Q: What does DFT (r2SCAN) give for Ti$_4$TaNb$_2$ [P-1] (remark: metallic, and in good metals electrons carry most of the heat)?
A: The K/μ is 3.45, the longitudinal speed of sound is 5.01 km s⁻¹, the S-wave velocity V$_S$ is 2.29 km s⁻¹, the average acoustic velocity is 2.58 km s⁻¹, the θ$_{Debye}$ is 296 K and the κ$_L$,min is 0.79 W/mK.

Q: What does DFT (r2SCAN) give for Sr$_5$Mg$_4$Ga [P4/mmm]?
A: The elastic stiffness constant C$_{11}$ is 35.1 GPa, the elastic stiffness constant C$_{12}$ is 15.3 GPa, the elastic stiffness constant C$_{13}$ is 18.3 GPa, the elastic stiffness constant C$_{33}$ is 30.9 GPa, the elastic stiffness constant C$_{44}$ is 24.3 GPa and the elastic stiffness constant C$_{66}$ is 19.7 GPa.

Q: What does r²SCAN with HSE06 band edges give for a Sr-on-Ag substitution in epsilon-Ag$_2$V$_4$O$_{11}$ (in equilibrium with the phases into which the crystal would decompose)?
A: The defect formation energy at mid-gap is 0.07 eV.

Task: estimate the hybrid DFT (HSE06) result for Sc2Ru3Al [Cmmm].
Answer: lowest zone-centre optic mode frequency (negative when imaginary) 121.8 cm^-1

Task: estimate the PET-OMAD-S (machine-learned potential) result for TiRu$_6$P$_4$ [P-6m2].
Answer: ΔH$_f$ -0.69 eV per atom

Task: estimate the r²SCAN+rVV10 result for cubic CdTe(110) deposited on cubic ZnSe(110).
Answer: work of interfacial separation 0.148 J/m2, shortest distance across the interface 2.73 angstrom and interface dipole potential step ΔV -0.256 eV

Task: estimate the r²SCAN and r²SCAN+rVV10 result for BaAu$_2$GeSe$_3$S [P1].
Answer: largest component of the Pockels tensor 8.34 pm/V, maximum electro-optic figure of merit n³r 153 pm/V and maximum n³r/ε with ε along the applied field 10.5 pm/V

Task: estimate the r²SCAN+rVV10 result for In8SbAs7 [F-43m].
Answer: interband contribution to ε$_2$ at 0.5 eV 2.5, interband contribution to ε$_2$ at 0.75 eV 2.3, interband contribution to ε$_2$ at 1 eV 2.3, interband contribution to ε$_2$ at 1.25 eV 2.6, interband contribution to ε$_2$ at 1.5 eV 3.2 and interband contribution to ε$_2$ at 2 eV 9.0

Task: estimate the r²SCAN+rVV10 result for C$_{10}$H$_{16}$O$_4$ [P2$_1$].
Answer: average C Bader charge 0.30 e, average H Bader charge 0.11 e and average O Bader charge -1.20 e

Task: estimate the r²SCAN+rVV10 result for defect chalcopyrite CdIn$_2$Te$_4$.
Answer: effective hole mass parallel to the ab plane 0.50 m₀ and c-axis hole effective mass 0.60 m₀

Task: estimate the DFT-PBEsol result for HfWTi$_2$C$_4$ [R3m] (remark: without LO-TO splitting).
Answer: ω$_{max}$(Γ) 724 cm^-1

Task: estimate the hybrid DFT (HSE06) result for rhombohedral BaBiO3 [R-3] (remark: without LO-TO splitting).
Answer: ω$_{max}$(Γ) 576 cm^-1
In experiments on BaBiO3 (monoclinic distorted perovskite, C2/m), the highest zone-centre phonon is 570 cm⁻¹ (Raman scattering).

Q: What does r²SCAN+rVV10 give for Mn$_2$Se$_3$S [P-3m1]?
A: The V/N is 20.2 A^3/atom.

Q: What does DFT (r2SCAN) give for Ti4C3S [P63/mmc]?
A: The shear elastic modulus is 166 GPa, the Young's modulus is 398 GPa, the Poisson coefficient is 0.20, the ρ is 4.77 g cm⁻³, the incompressibility K is 219 GPa and the universal elastic anisotropy index is 0.01.

Q: What does r²SCAN with HSE06 band edges give for a P antisite on the Ga site in chalcopyrite GaAlP$_2$?
A: The charge-state transition level (+/2+) referenced to the VBM is 1.04 eV, the charge-state transition level (+/2+) under the CBM is 1.24 eV, the charge-state transition level (0/+) referenced to the VBM is 1.48 eV, the charge-state transition level (0/+) under the CBM is 0.81 eV, the charge-state transition level (−/0) referenced to the VBM is 2.04 eV and the charge-state transition level (−/0) under the CBM is 0.25 eV.

Task: estimate the hybrid DFT (HSE06) result for Fe in an interstitial position in glassy Si$_{0.3333}$O$_{0.6667}$ (mean over sites) (remark: this method missed its lab check; a learned potential made the glass; HSE06 spreads holes too much in silica).
Answer: ε$_{vert}$(+2→+1) − E$_{VBM}$ 4.17 eV, vertical CTL (+2 → +1) depth from the CBM 3.32 eV, ε$_{vert}$(+1→+2) − E$_{VBM}$ 1.59 eV, vertical CTL (+1 → +2) depth from the CBM 5.90 eV, ε$_{vert}$(+1→0) − E$_{VBM}$ 6.71 eV and vertical CTL (+1 → 0) depth from the CBM 0.78 eV

Task: estimate the DFT (r2SCAN) result for double perovskite Ca$_3$TeO$_6$ (at 600 K).
Answer: frequency at which the normalised accumulated lattice thermal conductivity reaches 50% 63 cm^-1 and frequency at which the normalised accumulated lattice thermal conductivity reaches 90% 264 cm^-1

Q: What does BEEF-vdW give for Hf$_2$WPt [P4/mmm]?
A: The elastic stiffness coefficient c$_{13}$ is 128.3 GPa, the elastic stiffness coefficient c$_{33}$ is 264.2 GPa, the elastic stiffness coefficient c$_{44}$ is 75.34 GPa, the ν$_{VRH}$ is 0.330, the longitudinal wave speed c$_L$ in a polycrystal is 4.039 km s⁻¹ and the transverse elastic wave velocity in the polycrystal is 2.036 km s⁻¹.

Task: estimate the r²SCAN+rVV10 result for a self-trapped hole (STH) in Ge$_2$SiAs$_3$ [C2/m] (remark: no self-trapped carrier was found).
Answer: polaron self-trapping energy 0.00 eV

Q: What does r²SCAN+U shifted to the HSE06 gap give for K2NiWO2(PO4)2 [P41212]?
A: The refractive index in the long-wavelength limit is 1.75, the ion-clamped dielectric constant is 3.07, the RI at 589 nm is 1.79, the Δn (long-wavelength limit) is 0.042, the birefringence at 589 nm is 0.048 and the Abbe's number is 30.

Q: What does r²SCAN+rVV10 shifted to the HSE06 gap give for CsCoRhSe$_3$ [P2$_1$/m]?
A: The calculated absorption threshold measured from the band-gap energy is 0.19 eV, the threshold energy for direct absorption of 10 per micrometer is 2.03 eV, the optical absorption coefficient for vertical transitions at a wavelength of 589 nm is 9.5 per μm and the limiting efficiency of a 0.5-micrometre-thick solar cell based on the direct absorption spectrum is 20.8 %.

Q: What does r²SCAN+rVV10 give for Mg$_3$CdPo$_4$ [P-3m1]?
A: The ΔH$_f$ is -0.58 eV per atom.

Task: estimate the DFT (r2SCAN) result for NaPtPS$_4$ [I4/mcm] (at 0.5 GPa).
Answer: length of lattice vector a 7.233 angstrom, c-axis length 12.43 angstrom, ρ 3.855 g cm⁻³, mean distance to the closest neighbouring atom 2.243 angstrom, shortest bond length from Pt to its first coordination sphere 2.329 angstrom and longest Pt–neighbour distance in the first coordination sphere 2.329 angstrom

Q: What does DFT (r2SCAN) give for Pd$_8$GaAs$_2$ [Immm]?
A: The bulk resistivity times mean free path along the axis where the product is largest is 20.7 ×10⁻¹⁶ Ω m².

Q: What does DFT-PBEsol give for InGaAs$_2$O$_8$ [P-1]?
A: The lowest zone-centre optic mode frequency (negative when imaginary) is 105.5 cm^-1.

Task: estimate the DFT (r2SCAN) result for KVO2(IO3)2 [P21/c].
Answer: magnitude of C$_Q$(V) 6.63 MHz and highest V NQR frequency 1.27 MHz

Q: What does PET-OMAD-S (machine-learned potential) give for a neutral N vacancy (next to 4 Hf, 1 Nb and 1 V) in Hf2NbVN4 [Cm] (32-atom cell, from the pure elements)?
A: The defect formation energy is 3.10 eV.

Task: estimate the DFT (r2SCAN) result for FePdGa$_2$ [P4/mmm].
Answer: ħω_p (intraband, unscreened) 4.23 eV, lowest principal unscreened plasma frequency 2.85 eV, lowest-energy plasmon 18.56 eV, solar-weighted absorptance of an optically thick sample 46 %, luminous transmittance T$_{lum}$ for a 10 nm thin film 21 % and width of the hyperbolic region 0.00 eV

Q: What does DFT (r2SCAN) give for HfTiN$_2$ [P4/mmm]?
A: The mean Hf Bader volume is 10.4 Å3, the mean Ti Bader volume is 8.5 Å3 and the mean N Bader volume is 11.9 Å3.

Q: What does DFT (r2SCAN) give for Mg$_3$Nb$_2$O$_8$ [Cmce] (at 300 K)?
A: The median phonon mean free path for heat conduction is 55 nm, the median v$_g$ (heat carriers) is 3.7 km s⁻¹ and the median phonon lifetime (heat-carrying modes) is 14 ps.

Q: What does hybrid DFT (HSE06) give for Bi$_2$NiZrO$_6$ [P2$_1$/c]?
A: The calculated band gap is 3.86 eV.

Q: What does CHGNet 0.3.0+D3(BJ) (machine-learned potential) give for SO$_2$ [P2$_1$] (remark: without LO-TO splitting)?
A: The ω$_{max}$(Γ) is 1191 cm^-1.
As measured, SO2 (Aea2) has a highest zone-centre phonon of 1322 cm⁻¹ (infrared absorption).